Simulation summary

C₁₂H₂₈NiP₂Se₄ (space group P2₁/c), 3 GPa / r2SCAN+rVV10 / volume: 9 A^3/atom [observed: C12H28NiP2Se4 (P21/c) at ambient pressure: volume 10.85 Å³/atom (100 K, diffraction)]
RbClF₂ (space group P6₃/mmc) / r2SCAN meta-GGA / volume: 26 A^3/atom
KPbPtBr6 (space group P1) / r2SCAN+rVV10 / volume: 30 A^3/atom
ilmenite NaSbO3 (space group R-3), no spin / r2SCAN meta-GGA / volume: 13 A^3/atom [observed: NaSbO3 (R-3): volume 12.92 Å³/atom (diffraction)]
Mg3Bi2Te (space group C2/m) / r2SCAN+rVV10 / volume: 27 A^3/atom
VCrFe5 (space group I4mm) / DFT (PBEsol) / volume: 11 A^3/atom
BaFe(PO₄)F₂ (space group P2₁/c) / r2SCAN+U / volume: 13 A^3/atom
YPdAu₄ (space group F-43m) / PET-MAD-S 1.6 (machine-learned potential) / volume: 19 A^3/atom
CrCoCuIn (space group P4/nmm), 1 + 1 superlattice / r2SCAN meta-GGA (remark: doubtful: it relaxed to a cell whose proportions differ from the given one's by over 8%) / volume: 14 A^3/atom
PuPdPH (space group P-6m2) / r2SCAN meta-GGA / volume: 15 A^3/atom
Cu₃Co₃Te₂O₁₆ (space group P1) / r2SCAN+U / volume: 11 A^3/atom
Y₅Al₂Bi₂ (space group Cmce) / DFT (PBEsol) / volume: 27 A^3/atom
Ag₂₄InSn₇ (space group Imm2) / r2SCAN meta-GGA / volume: 19 A^3/atom
MoBe12 (space group I4/mmm) / r2SCAN meta-GGA / volume: 8 A^3/atom
SrV(AsO₄)₂ (space group C2/m) / r2SCAN+U / volume: 14 A^3/atom
NbRhCoCu (space group F-43m) / HSE06 hybrid DFT / volume: 13 A^3/atom
InCr₃S₅ (space group C2/m) / r2SCAN meta-GGA / volume: 19 A^3/atom
C11b tungsten silicide / DFT-LDA / volume: 13 A^3/atom [observed: volume 13.48 Å³/atom (diffraction)]
ordered In₀.₇₅Al₀.₂₅N (space group R3m) / optB88-vdW / volume: 15 A^3/atom
MgRhCuZn (space group Pmmm) / r2SCAN meta-GGA / volume: 14 A^3/atom
Sc8CSe3S3 (space group R-3m) / r2SCAN meta-GGA / volume: 19 A^3/atom
Ti2AlC MAX phase (space group P63/mmc) / DFT-LDA / volume: 13 A^3/atom
Ga₄SiS₄ (space group Pa-3) / r2SCAN meta-GGA / volume: 21 A^3/atom
Hf₅Te₄ (space group I4/m) / r2SCAN meta-GGA / volume: 24 A^3/atom
BiCmBr₆ (space group C2) / r2SCAN+rVV10 / volume: 36 A^3/atom
rutile-type iridium(IV) oxide, -2.4% biaxial strain parallel to (110) / r2SCAN meta-GGA / volume: 10 A^3/atom [observed: unstrained IrO2 (P42/mnm): volume 10.68 Å³/atom (diffraction)]
La₂RhPt₃Ge₄ (space group P-4m2) / r2SCAN meta-GGA / volume: 19 A^3/atom
VAu₄ (space group C2/m) / PET-OMat-S (machine-learned potential) / volume: 17 A^3/atom
NaVOCl₄ (space group C2) / HSE06+D3(BJ) / volume: 21 A^3/atom
Mo₃Ru₂Cu₃ (space group P-4m2) / r2SCAN+SOC / volume: 14 A^3/atom
Mn5Si3-type Y₅Si₃ / MACE-MPA-0 (a learned potential that was trained on PBE), at its own relaxed structure and not DFT's / volume: 25 A^3/atom
SnNbI₆ (space group C2/m) / r2SCAN+rVV10 / volume: 42 A^3/atom